Computed values

NaMo₂O₄ in P2/m was studied in r2SCAN+U, where its max. atomic moment equals 1.74 μB, its magnetization equals 0.00 T and its magnetic energy difference ΔE = E_other − EFM (lowest-energy other order) equals -58 meV per magnetic atom.

Within r2SCAN, of the electrons alone, at long wavelengths, LiScSe₂ in I4₁/amd is found to have a real part of the refractive index of 2.784 and an optical anisotropy Δn of 0.078.

TiTaB₂ in P4/mmm was studied in MACE-MPA-0 (machine-learned potential), where its formation enthalpy equals -0.55 eV per atom.

Experimentally, InGaP2 (R3m) has a band gap of 1.8 eV (spontaneously ordered sample, approximate value). CuPt-ordered InGaP2 in R3m was studied in PBEsol, where its computed VBM–CBM gap equals 0.66 eV.

TiMo₂C in I4/mmm (wavelength: 450, thickness: 10) was studied in PBE, where its lowest of the three principal plasma energies equals 3.95 eV, its reflectivity at 450 nm equals 52 %, its localized surface plasmon resonance quality factor −ε1/ε2 at 450 nm equals 0.00, its lightness index L* equals 76, its a* (redness/greenness) equals 2 and its b* equals -2.

Mn₅FeIr₄ in I4₁md was studied in r2SCAN, where its theoretical density equals 13.51 g/cm3, its atomisation energy per atom equals 5.30 eV per atom and its electronic density of states at the Fermi level N(EF) equals 0.599 per eV per atom.

Within r2SCAN, MgS₂ in Pnnm is found to have a mean atomic volume of 19.5 A^3/atom.

LuZn₁₂ in I4/mmm was studied in PBEsol, quasi-harmonic to first order, where its orientationally averaged linear TEC α at T = 300 K (GGA-PBEsol) equals 20.3 10⁻⁶/K, its average Grüneisen parameter at 300 K (PBEsol) equals 2.13 and its isochoric thermal pressure coefficient at 300 K calculated with the PBEsol functional equals 5.79 MPa/K.

Within r2SCAN, LaRh3Si2 in Imma is found to have a formation enthalpy of -1.12 eV per atom.

Within isotropic Eliashberg theory in r2SCAN, TiBi₂ in Fddd is found to have an isotropic Eliashberg Tc of 0.0 K.

As measured, unstrained AlAs (F-43m) has a smallest direct gap of 3.02 eV (at room temperature). zinc-blende AlAs in F-43m (-3% uniaxial strain along [111], other dimensions held) was studied in HSE06@PBE, where its computed minimum direct band gap equals 2.811 eV.

Si₂GeC in P4̄m2 was studied in GFN1-xTB (tight binding), where its computed VBM–CBM gap equals 0.00 eV.

ordered Cd₀.₅Zn₀.₅GeO₃ in R3 (temperature: 300, carriers: electrons, doping: 19) was studied in r2SCAN's bands with HSE06's correction to the gap (without spin-orbit coupling), where its computed E_CBM − E_VBM of the bands used equals 3.82 eV.

Within MACE-MPA-0 (machine-learned potential), LiCd₂P₂ in I4/mmm (remark: doubtful: the cell is unstable against strain in DFT) is found to have a single-crystal elastic constant C11 of 75.99 GPa, a single-crystal elastic constant C12 of 39.76 GPa, a single-crystal elastic constant C13 of 45.76 GPa, a single-crystal elastic constant C33 of 86.55 GPa and a single-crystal elastic constant C44 of -19.66 GPa.

A sheet of HfSe2 (two layers, parallel, Se over a deeper Se) was studied in LDA, where its bilayer binding energy equals 0.224 J/m².

Within r2SCAN, Ta6Nb2Hg3C4 in P-3m1 is found to have a formation enthalpy of -0.49 eV per atom.